Computed values

scheelite-type BaMoO4 (I41/a) / LDA / G (polycrystalline average) 26.6 GPa / E (polycrystalline average) 71.1 GPa / Poisson coefficient ν in the isotropic approximation 0.336 / c11 109 GPa / c12 70.5 GPa / c13 52.5 GPa
perovskite KNiF₃ / PBE0 / G (polycrystalline average) 43.8 GPa / E (polycrystalline average) 111 GPa / Poisson coefficient ν in the isotropic approximation 0.274 / c11 154 GPa / c12 46.3 GPa / c13 46.3 GPa; vs experiment: shear modulus 45.6 GPa (perovskite, 298 K, Hill average of measured single-crystal constants, ultrasonic pulse), Poisson's ratio 0.273 (perovskite, 298 K, Hill average of measured single-crystal constants, ultrasonic pulse)
γ-TiAl / revPBE / G (polycrystalline average) 68.4 GPa / E (polycrystalline average) 170 GPa / Poisson coefficient ν in the isotropic approximation 0.242 / c11 195 GPa / c12 56.1 GPa / c13 80.4 GPa; vs experiment: TiAl (γ, P4/mmm): shear modulus 70.1 GPa, Young's modulus 175 GPa, Poisson's ratio 0.238
rock salt HfC (Fm3̄m) / r2SCAN+D3 / G (polycrystalline average) 199 GPa / E (polycrystalline average) 472 GPa / Poisson coefficient ν in the isotropic approximation 0.185 / c11 535 GPa / c12 108 GPa / c13 108 GPa; vs experiment: shear modulus 179 GPa (rock salt), Young's modulus 424.4 GPa (ceramic, 298 K, sample density 11.94 g/cm3), Poisson's ratio 0.18 (cubic), C11 500 GPa (B1 NaCl, 298 K), C12 114 GPa (B1 NaCl, 298 K)
rock salt KF / r²SCAN / G (polycrystalline average) 18.1 GPa / E (polycrystalline average) 46.3 GPa / Poisson coefficient ν in the isotropic approximation 0.279 / c11 76.7 GPa / c12 14.2 GPa / c13 14.2 GPa; vs experiment: shear modulus 16.7 GPa (NaCl structure, polycrystal, 298 K, Voigt-Reuss-Hill average of single-crystal constants, from single-crystal elastic constants), Young's modulus 41 GPa, Poisson's ratio 0.283 (rock salt, 300 K, Hill average of single-crystal constants, ultrasonic pulse), C11 64.9 GPa (cubic, single crystal, 295 K), C12 14.6 GPa (NaCl type, single crystal, 298 K)
cubic EuF₂ / HSE / G (polycrystalline average) 32.2 GPa / E (polycrystalline average) 83.8 GPa / Poisson coefficient ν in the isotropic approximation 0.299 / c11 119 GPa / c12 45.0 GPa / c13 45.0 GPa; vs experiment: shear modulus 30.81 GPa (fluorite, 300 K, Hill average, ultrasonic pulse), Poisson's ratio 0.294 (fluorite, single crystal, 300 K, Hill average of single-crystal constants, ultrasonic pulse), C11 107.4 GPa (fluorite, single crystal, 300 K, ultrasonic), C12 43.4 GPa (fluorite, single crystal, 300 K, ultrasonic)
WB4 (P63/mmc) / B3LYP / G (polycrystalline average) 202 GPa / E (polycrystalline average) 493 GPa / Poisson coefficient ν in the isotropic approximation 0.220 / c11 551 GPa / c12 114 GPa / c13 100 GPa
RbTi2(PO4)3 (R-3c) / vdW-DF3-opt2 / G (polycrystalline average) 57.6 GPa / E (polycrystalline average) 149 GPa / Poisson coefficient ν in the isotropic approximation 0.290 / c11 164 GPa / c12 66.8 GPa / c13 103 GPa
cubic YAl₂ (Fd3̄m) / revPBE+D3 / G (polycrystalline average) 71.9 GPa / E (polycrystalline average) 170 GPa / Poisson coefficient ν in the isotropic approximation 0.179 / c11 196 GPa / c12 34.3 GPa / c13 34.3 GPa; vs experiment: C11 171 GPa
cubic BAs (F-43m) / SCAN / G (polycrystalline average) 138 GPa / E (polycrystalline average) 313 GPa / Poisson coefficient ν in the isotropic approximation 0.136 / c11 292 GPa / c12 68.8 GPa / c13 68.8 GPa; vs experiment: shear modulus 128 GPa (zincblende, single crystal, averaged), Young's modulus 388 GPa (cubic, single crystal), Poisson's ratio 0.22 (cubic), C11 291 GPa (single crystal, 295 K, picosecond interferometry), C12 79.5 GPa (cubic, single crystal, 298 K)
fluorite-type SrCl2 (Fm-3m) / rVV10 / G (polycrystalline average) 14.5 GPa / E (polycrystalline average) 38.8 GPa / Poisson coefficient ν in the isotropic approximation 0.336 / c11 74.2 GPa / c12 22.0 GPa / c13 22.0 GPa; vs experiment: shear modulus 14.34 GPa (fluorite, 300 K, Hill average of single-crystal constants, pulse ultrasonic elastic constants), Poisson's ratio 0.313 (fluorite, single crystal, 300 K, isotropic Hill average from single-crystal elastic constants, ultrasonic pulse), C11 70.2 GPa, C12 17.3 GPa (195 K, ultrasonic pulse echo)